DFT results

r2SCAN meta-GGA gives tetragonal Hf2ZrPt9 in P4/mmm an energy of formation of -1.1 eV per atom.
r2SCAN meta-GGA gives MgRuSn in I4mm a plasma frequency of 1.08 eV, a rms Fermi velocity of 2.86 ×10⁵ m/s, a resistivity times mean free path of 152 ×10⁻¹⁶ Ω m², a lowest plasma frequency of 0.95 eV, a highest plasma frequency of 1.31 eV and a resistivity times mean free path along best axis of 118 ×10⁻¹⁶ Ω m².
r2SCAN+rVV10 predicts that rhombohedral GdLuSb2 in R-3m has a theoretical band gap with spin-orbit coupling of 0.00 eV.
r2SCAN shifted to the HSE06 gap gives orthorhombic RbTlBe2F6 in Imma a refractive index at long wavelengths of 1.54, an electronic permittivity of 2.38, a refractive index at 589 nm of 1.56, a birefringence at long wavelengths of 0.056, a birefringence at 589 nm of 0.067 and a Abbe number of 42.
r2SCAN meta-GGA predicts that tetragonal Sc5CoZn4 in P4/mmm has a bulk modulus of 85 GPa.
r2SCAN meta-GGA gives triclinic Cs2As2TeSSe4 in P1 a lowest optical phonon at the zone centre (negative if imaginary) of 20.55 cm⁻¹.
HSE06 hybrid DFT gives hexagonal CoTe2 in P6_3mc a theoretical band gap with spin-orbit coupling of 0.00 eV. In the lab, CoTe2 (Pnnm) shows a band gap of 0 eV (a metal, no gap).
r2SCAN+rVV10 shifted to the HSE06 gap predicts that BiScCl6 in C2 has an onset of direct absorption at 1 per μm of 4.94 eV, a theoretical onset above band gap of 0.04 eV, an onset of direct absorption at 10 per μm of 4.95 eV, a direct absorption at 589 nm of 0.00 per μm and an efficiency of an ideal solar cell 0.5 μm thick by direct absorption of 0.0 %.